Q: What does r2SCAN give for CuNi2Co [R-3m]?
A: The unscreened Drude plasma frequency ħω_p is 7.14 eV, the lowest of the three principal unscreened plasma energies is 6.46 eV, the energy of the lowest-lying plasmon is 11.45 eV, the Q_LSP (−ε′/ε″) at 633 nm is 0.70, the total solar absorptance of an opaque surface is 28 % and the luminous transmittance of a 10 nm thick film is 23 %.

Q: What does r2SCAN+rVV10 and r2SCAN give for SrYAgTeSe2 [Cmcm]?
A: The strongest IR peak position is 132 1/cm, the intensity of the strongest infrared line is 512 km/mol, the sum of infrared (IR) band intensities is 1310 km/mol and the highest LO frequency of the IR-active modes is 211 1/cm.

Q: What does r2SCAN+rVV10 give for rubidium phosphinate (RbH2PO2) [Pnma]?
A: The magnetic moment per atom is 0.00 μB per atom.

Q: What does r2SCAN+rVV10 give for TiSc2Rb3Se6 [C2/m]?
A: The saturation magnetization is 0.037 T.

Experimentally, AgInS2 (I-42d) has a band gap of 1.9 eV (chalcopyrite, 298 K, low-temperature form).
Q: What does HSE06 give for tetragonal silver indium disulfide?
A: The theoretical lowest direct bandgap is 1.53 eV.

Task: estimate the r2SCAN result for ScZnSr2O5 [Cmc21].
Answer: (ρλ)_max (worst transport axis) 80.3 ×10⁻¹⁶ Ω m² and spin polarisation of the current -100 %

Q: What does r2SCAN give for Na3ErP2O8 [C2/m] (remark: 4f levels left out)?
A: The energy above the ground-state hull is 0.0 meV per atom and the volumetric mass density is 4.11 g/cm³.

Q: What does r2SCAN give for SrMg4Al [Pmma]?
A: The DOS(EF) is 0.34 per eV per atom.

Q: What does r2SCAN give for monoclinic NiP2 [C2/c]?
A: The Debye temperature ΘD from the average sound velocity is 553.2 K.

Experiment gives ReTi2B2 (P4/mbm) a volume of 11.09 Å³/atom (diffraction).
Q: What does r2SCAN give for ReTi2B2 [P4/mbm]?
A: The average volume per atom is 11.1 Å³ per atom.

Task: estimate the r2SCAN+rVV10 result for PuRb2Se3 [C2/m].
Answer: mh* (∥ b) 3.6 m₀, hole band mass in a direction inclined at 4° to [100] 5.5 m₀ and mh at 4° to the (001) plane normal 12 m₀

Task: estimate the r2SCAN+U result for chromium(III) vanadate (CrVO4) [P2/c].
Answer: abs(CQ) for V 4.75 MHz and V NQR frequency ν_NQR (highest line) 0.914 MHz

Task: estimate the vdW-DF3-opt1 result for Al2Mg3P4 [C2/c] (at 6 GPa) (remark: doubtful).
Answer: electron band mass 0.38 m₀

Task: estimate the r2SCAN+rVV10 result for BiY4P2 [Cmcm] (remark: metallic, and in good metals electrons carry most of the heat).
Answer: B/G 1.81, speed of longitudinal sound waves 4.78 km s⁻¹, transverse wave speed cT 2.70 km s⁻¹, mean acoustic wave velocity 3.00 km s⁻¹, θD 301 K and minimum lattice thermal conductivity 0.64 W/(m·K)

Task: estimate the r2SCAN shifted to the HSE06 gap result for CuMg4Al9Si9O36 [P2].
Answer: direct optical absorption onset E_onset at 1 μm⁻¹ 6.36 eV, theoretical absorption onset relative to the band gap 2.01 eV, direct optical absorption onset E_onset at 10 μm⁻¹ 8.59 eV, α at 589 nm (direct transitions only) 0.00 per μm and ideal PCE at 0.5 μm absorber thickness (direct transitions only) 0.0 %

Task: estimate the r2SCAN result for Ir2TaZrGeSb [P-4m2].
Answer: compression modulus 186 GPa

Task: estimate the PBEsol result for Ge2C3 [Cm].
Answer: average volume per atom 10.7 Å³ per atom

Task: estimate the r2SCAN result for Pt2InGe2 [C2/m].
Answer: compression modulus 122 GPa

Q: What does r2SCAN give for AgMg7 [I4/mmm]?
A: The average volume per atom is 21.3 Å³ per atom.

Q: What does PET-OMat-S (machine-learned potential) give for InGa3As2Bi2 [Pmm2] (remark: without LO-TO splitting)?
A: The ω_max(Γ) is 206 1/cm.

Task: estimate the HSE06 result for a random solid solution of Cu2Cd0.125Zn0.875GeS4 [Pmn21].
Answer: theoretical Eg (with SOC) 1.76 eV and theoretical bandgap bowing coefficient b 0.01 eV

Task: estimate the PBEsol result for Cd2BaP2 [P-3m1] ((11-20) in-plane biaxial strain of -1.5%).
Answer: average volume per atom 24.2 Å³ per atom

Q: What does r2SCAN give for amorphous In78Ga13Hf9 oxide (remark: a learned potential made the glass)?
A: The dielectric constant κ (static) is 15.045.

Q: What does r2SCAN give for Ag3SbS4 [Pmn21]?
A: The me* along a is 0.14 m₀, the electron effective mass along the b axis is 0.15 m₀ and the conduction-band effective mass along c is 0.15 m₀.